Calculated properties

At the r2SCAN meta-GGA level, Pt₃Tl₂ (space group P6₃/mmc) shows an energy of formation of -0.16 eV/atom.
According to diffusion Monte Carlo on cohesion (with LDA's fixed nodes, against r2SCAN+rVV10), Ca₇Sb₃ON (space group Cmcm) has a correction by diffusion Monte Carlo to the cohesive energy of -0.37 eV per atom.
At the r2SCAN meta-GGA level, LaBi₃Fe₄O₁₂ (space group Pm) shows a density of 8.17 g/cm³, an energy above competing phases of 27 meV/atom and a cohesive energy of 4.96 eV/atom.
At the a learned potential, on a structure that the potential relaxed and DFT didn't level, Y2C3O9 (space group Cm) shows a volume by a learned potential, on a structure that it relaxed and DFT didn't of 11.79 Å³ per atom, a formation energy by a learned potential, on a structure that it relaxed and DFT didn't of -2.468 eV per atom and an energy above rivals by a learned potential, on a structure that it relaxed and DFT didn't of 61 meV per atom.
According to a study of an altermagnet's splitting in HSE06 (with r2SCAN's k-mesh correction), NaMoOF₂ (space group Imma) has a mean altermagnetic splitting in HSE06 of 0.017 eV.
At the r2SCAN meta-GGA level, Pt₂BeSi₃ (space group P4̄m2) shows a density of 8.90 g/cm³, a cohesive energy of 5.36 eV/atom and a states at Fermi level of 0.289 per eV per atom.
At the r2SCAN meta-GGA level, UTc₂ (space group Cmcm) shows a bulk modulus of 168 GPa.
At the G0W0 with spin-orbit coupling level, Cs₂NaYI₆ (space group Fm3̄m) shows a theoretical band gap of 5.28 eV. As measured, Cs2NaYI6 (P21/c) has an optical gap of 3.65 eV (powder, diffuse reflectance).
At the HSE06 hybrid DFT level, BeP₂O₆ (beryllium metaphosphate) (space group C2) shows a theoretical least direct gap of 7.80 eV.
At the r2SCAN meta-GGA level, As₄Te₃S₃ (space group P2₁) shows a volume of 29.1 Å³/atom.
According to r2SCAN meta-GGA, LiN₃ (lithium azide) (space group I4̄m2) has a volume of 13.3 Å³/atom.
At the DFT (PBE) level, RbSbF₆ (rubidium hexafluoroantimonate) (space group Cmcm) shows a net moment of 0.00 μB/atom.
According to r2SCAN+rVV10, EuCl₉ (space group R3̄) (remark: the magnetic order is undecided) has a net moment of 0.60 μB/atom.
According to LAK, a neutral Ir-on-Mn antisite defect in FeIrMn₂ (space group Fm3̄m) (32 atoms/cell) has a density of states within about 0.4 eV of the Fermi level of 0.960 states/eV per atom, a spin polarisation near the Fermi level of -9.93 %, a net spin moment of the cell of 79.1 μB and a largest spin moment on one atom of 3.588 μB.
At the r2SCAN+D4 level, MgO (space group Fm-3m) (+3% shear strain between [110] and [001]) shows an energy relative to the unstrained cell of 4.112 meV/atom and a shear stress of 4.804 GPa.
At the r2SCAN meta-GGA level, Pt₂CuZn (space group P4/mmm) shows a bulk modulus of 205 GPa.
At the HSE06+D3 level, SnGeTe2 (space group R-3m) shows a theoretical least direct gap of 0.30 eV, a density of 6.69 g/cm³ and an energy above competing phases of 13 meV/atom.
According to PBE0+D3(BJ), La₃YAl₄O₁₂ (space group Im3̄m) has a theoretical band gap of 5.44 eV.
At the r2SCAN meta-GGA level, HfVAs (space group P4/nmm) shows an energy of formation of -0.86 eV/atom.
According to DFT-LDA, a two-dimensional structure of 2H-vanadium ditelluride (4-layer) (remark: doubtful: it includes the strain energy of another functional's geometry) has a cleavage energy of 0.33 J/m2.
At the PET-MAD, harmonic (on a structure that the potential relaxed and DFT didn't) level, LiLaO (space group P4/nmm) shows a lowest optical phonon at Γ (negative if imaginary) by a learned potential of 77 cm⁻¹, a highest phonon at Γ without the LO shift by a learned potential of 412 cm⁻¹, a lowest phonon among the waves that double the cell (negative if imaginary) by a learned potential of 37 cm⁻¹, a most imaginary phonon (negative, or 0 if there is none) by a learned potential of 0 cm⁻¹, a top of the phonon spectrum by a learned potential of 416 cm⁻¹ and a mean phonon frequency by a learned potential of 234 cm⁻¹.
At the r2SCAN meta-GGA level, YBO₃ (yttrium borate) (space group P2₁2₁2₁) shows a volume of 10.2 Å³/atom. In experiments on YBO3 (Cmcm), the volume is 10.89 Å³/atom (diffraction).
At the r2SCAN meta-GGA level, Ca₄Gd₃At₁₇ (space group Cm) (remark: the magnetic order is undecided) shows a net moment of 0.88 μB/atom.
At the DFT (PBEsol) level, CaCl₂ (calcium chloride) (space group Fm3̄m) shows a volume of 24.2 Å³/atom. In experiments on CaCl2 (Pnnm), the volume is 28.09 Å³/atom (diffraction).
According to SevenNet-0 (machine-learned potential), Zr₃MoN₄ (space group P6̄m2) has an energy of formation of -1.27 eV/atom.
According to PBEsol on HSE06 bands+SOC, AlN (aluminum nitride) (+1.2% uniaxial strain parallel to [11̄00]) has an electron mobility at 300 K (mean over directions) of 780.5 cm²/(V s), an electron mobility at 300 K (along the stress) of 925.0 cm²/(V s), an electron mobility at 300 K (across the stress, on average) of 708.3 cm²/(V s), a hole mobility at 300 K (mean over directions) of 72.59 cm²/(V s), a hole mobility at 300 K (along the stress) of 31.20 cm²/(V s) and a hole mobility at 300 K (across the stress, on average) of 93.28 cm²/(V s). Experimentally, unstrained AlN (P63mc) has an electron mobility of 425 cm²/(V s) and a hole mobility of 14 cm²/(V s) (298 K).
At the GW (G0W0@PBE) level, cubic potassium tantalate shows a theoretical band gap of 3.39 eV. Experimentally, it has a band gap of 3.5 eV (powder, diffuse reflectance).
At the PBEsol, from the Fermi surface level, SrPdP (space group P6̄m2) shows a mean plasma frequency of 4.82 eV.
According to PBEsol, fully quasi-harmonic, ScNiC2 (space group P4/nmm) has a mean linear thermal expansion at 300 K in the full quasi-harmonic approximation by PBEsol of 9.4 10⁻⁶/K.
At the r2SCAN+rVV10 level, Si₃AsP₂ (space group P6̄2m) shows an energy of formation of -0.13 eV/atom.
At the r2SCAN meta-GGA level, CsSnVO₄ (space group P3m1) shows a volume of 23.3 Å³/atom.
At the DFT (PBE) level, NaCl-type cesium bromide shows a volume of 50.5 Å³/atom.